First-principles data

When a Dy atom occupying a Cd lattice site (DyCd) in Cd₃SeS₂ [Fdd2] (16b (0.0, 0.25, 0)) is calculated with HSE06 hybrid DFT (remark: 4f levels left out), the (1+/0) thermodynamic transition level above the valence band edge is 1.87 eV and the donor ionization energy (1+/0) is 0.02 eV.
We ran r2SCAN meta-GGA on Hf₂TiNiPd₃As₄ [Pm] and found that its formation energy from the elements is -0.80 eV/atom.
When Mn₂Co₂Al₇ [C2/m] is calculated with r2SCAN meta-GGA, the 3d-projected local density of states at the Fermi level per eV per manganese atom is 0.44, the 3d-projected local density of states at the Fermi level per eV per cobalt atom is 0.43 and the 3p-projected local density of states at the Fermi level per eV per aluminum atom is 0.10.
We ran r2SCAN meta-GGA on TiPd₄Cu [C2/m] and found that its cell volume per atom is 14.4 Å³/atom.
When C₁₁H₈IN₃O [P-1] is calculated with r²SCAN+rVV10, the C11 is 23.1 GPa, the C12 is 9.1 GPa, the C13 is 10.8 GPa, the C22 is 15.2 GPa, the C23 is 10.7 GPa and the C33 is 33.8 GPa.
We ran r2SCAN meta-GGA on Gd₃GaO₆ [Cmc2₁] and found that its bulk modulus B is 145 GPa.
When Sb₆O₇(SO₄)₂ [Ccc2] is calculated with r2SCAN meta-GGA, the effective electron mass in the c direction is 0.64 m_0, the electron effective mass me* along the a direction is 1.3 m_0 and the me* along b is 6.5 m_0.
We ran HSE06 hybrid DFT on ordered Rb₀.₅K₀.₂₅Na₀.₂₅H [Cmcm] and found that its calculated minimum direct energy gap is 3.86 eV and its calculated SOC-corrected band gap is 3.80 eV.
When double perovskite LiBa₂IO₆ is calculated with r2SCAN meta-GGA, the number of 5p electrons per barium atom in filled states is 5.9, the occupied Ba 5p band center relative to the valence band maximum is -10.17 eV, the number of 5p electrons per iodine atom in filled states is 1.4, the occupied I 5p band center relative to the valence band maximum is -5.69 eV, the number of 2p electrons per oxygen atom in filled states is 5.2 and the occupied O 2p band center relative to the valence band maximum is -1.93 eV.
When RhCu₂In [I-4m2] is calculated with SCAN, the calculated Eg is 0.00 eV.
We ran PET-OMAD-S (machine-learned potential) on ordered AgGaS₀.₅Te₁.₅ [C2] and found that its formation energy from the elements is -0.27 eV/atom.
We ran r2SCAN meta-GGA on Er2CuGe4O12 [P-1] and found that its cell volume per atom is 13.0 Å³/atom. Experiment gives Er2CuGe4O12 (P-1) a volume of 13.07 Å³/atom (diffraction).
We ran r²SCAN+rVV10 on Y₂Si₂O₇(110) (thortveitite type) covered by Mo(110) and found that its equilibrium interfacial distance d0 is 1.99 Å.
We ran HSE06 hybrid DFT on Na2Ca3PaTe6 [C2/m] and found that its calculated minimum direct energy gap is 2.51 eV.
We ran r2SCAN meta-GGA on CrSeBr [C2/m] and found that its max. atomic spin moment ms is 3.203 Bohr magnetons.
When Sr₂Ca₂Bi₂O [I4/mmm] (at T = 300 K) is calculated with r²SCAN+rVV10, the κL is 3.1 W m-1 K-1, the lattice thermal conductivity κ_pure of isotopically pure material is 3.1 W m-1 K-1, the lattice thermal conductivity of a polycrystal with 100 nm grains is 2.1 W m-1 K-1, the phononic thermal diffusivity is 2.3 mm²/s, the isochoric heat capacity per unit volume is 1.39 MJ/(m³ K) and the mode-heat-capacity-weighted average anharmonic linewidth as a percentage of frequency is 3.4.
We ran r2SCAN meta-GGA on Ca2SnPtO6 [C2/m] and found that its cell volume per atom is 11.9 Å³/atom.
We ran HSE06 hybrid DFT on Pt3Al [Pm-3m] (-2.4% biaxial strain in the (001) plane) and found that its lowest zone-centre optic mode frequency (negative when imaginary) is 107.6 cm⁻¹.
We ran PET-OMAD-S (machine-learned potential) on KNaZnCdSbAs [P3m1] (remark: without LO-TO splitting) and found that its highest-frequency Γ mode without LO–TO splitting is 210 cm⁻¹.
When Pb₅CdSe₃Te₃ [P3m1] ((11-20) in-plane biaxial strain of -4.5%) is calculated with r2SCAN meta-GGA, the electron effective mass m* is 0.19 m_0.
When K₂HgSnSe₄ [I-42m] (P = 1 GPa) is calculated with HSE06 hybrid DFT, the calculated smallest valence-to-conduction band gap at the same k-point is 2.448 eV.
When the (112) surface of Ba2Ca2BiSbS [I4mm] (ending in half a plane of Ca over Ba and Bi, from the bulk band edges) is calculated with HSE06 hybrid DFT, the valence band maximum below the vacuum level is 2.88 eV.
We ran r²SCAN shifted to the HSE06 gap on GaAlN2 [P3m1] and found that its ordinary refractive index at 589 nm is 2.14 and its real part of the refractive index for E ∥ c at 589 nm is 2.17.
When K2Li2TiS4 [C222] is calculated with GGA-PBEsol, the formation energy from the elements is -1.39 eV/atom.